Formula	Space group	System	Theory	Result	measured
SrMg2Sn	#129	-	r²SCAN	energy above hull (E_hull) 117 meV atom⁻¹; cohesive energy 2.50 eV atom⁻¹; DOS at EF 0.20 per eV per atom; bare linear specific-heat coefficient γb 1.88 mJ/(mol K²); theoretical density 3.55 g/cc; formation energy per atom including spin-orbit coupling -0.385 eV atom⁻¹	-
W3Mo13	#38	-	r²SCAN	energy above hull (E_hull) 3 meV atom⁻¹; cohesive energy 6.07 eV atom⁻¹; DOS at EF 0.50 per eV per atom; bare linear specific-heat coefficient γb 19.0 mJ/(mol K²); theoretical density 11.9 g/cc; formation energy per atom including spin-orbit coupling 0.005 eV atom⁻¹	-
arsenopyrite FeAsS	-	pressure: 1.5 GPa	PET-OMAD-S (machine-learned potential)	lowest ω_opt(Γ) (< 0 if imaginary) 140.8 cm⁻¹; average linear CTE at 300 K 7.390 ×10⁻⁶ K⁻¹; Grüneisen constant γ at 300 K 1.340; constant-pressure heat capacity at 300 K 64.17 J/(mol K); S(298.15 K) 62.40 J/(mol K)	FeAsS (P21/c) at ambient pressure: linear thermal expansion coefficient 10.3 10⁻⁶/K (300 to 673 K, in situ synchrotron X-ray diffraction); FeAsS (arsenopyrite, P21/c) at ambient pressure: heat capacity 68.44 J/(mol K) (298 K), standard entropy 68.5 J/(mol K) (298 K)
Sr2Zn2In3	#63	-	r²SCAN	energy above hull (E_hull) 110 meV atom⁻¹; cohesive energy 2.35 eV atom⁻¹; DOS at EF 0.53 per eV per atom; bare linear specific-heat coefficient γb 8.82 mJ/(mol K²); theoretical density 5.68 g/cc	-
LaOs4As12	#204	-	r²SCAN	energy above hull (E_hull) 0.0 meV atom⁻¹; cohesive energy 4.61 eV atom⁻¹; DOS at EF 0.53 per eV per atom; bare linear specific-heat coefficient γb 21.2 mJ/(mol K²); theoretical density 9.47 g/cc; formation energy per atom including spin-orbit coupling -0.436 eV atom⁻¹	Sommerfeld coefficient 49 mJ/(mol K²) (filled skutterudite)
L12 PtPd3	#221	-	PBEsol+DMFT	coefficient of the T-linear term in the electronic heat capacity 16.964 mJ/(mol K²)	-
LaZnAl2Si	#107	-	r²SCAN	energy above hull (E_hull) 3 meV atom⁻¹; cohesive energy 3.93 eV atom⁻¹; DOS at EF 0.48 per eV per atom; bare linear specific-heat coefficient γb 5.70 mJ/(mol K²); theoretical density 4.90 g/cc	-
K2BaTa2O7	#139	-	r²SCAN	phonon entropy at 50 K 20 J/(mol K); phonon entropy at 100 K 80 J/(mol K); phonon entropy at 200 K 197 J/(mol K); phonon entropy at 298 K 288 J/(mol K); phonon entropy at 600 K 474 J/(mol K); phonon entropy at 1000 K 620 J/(mol K)	-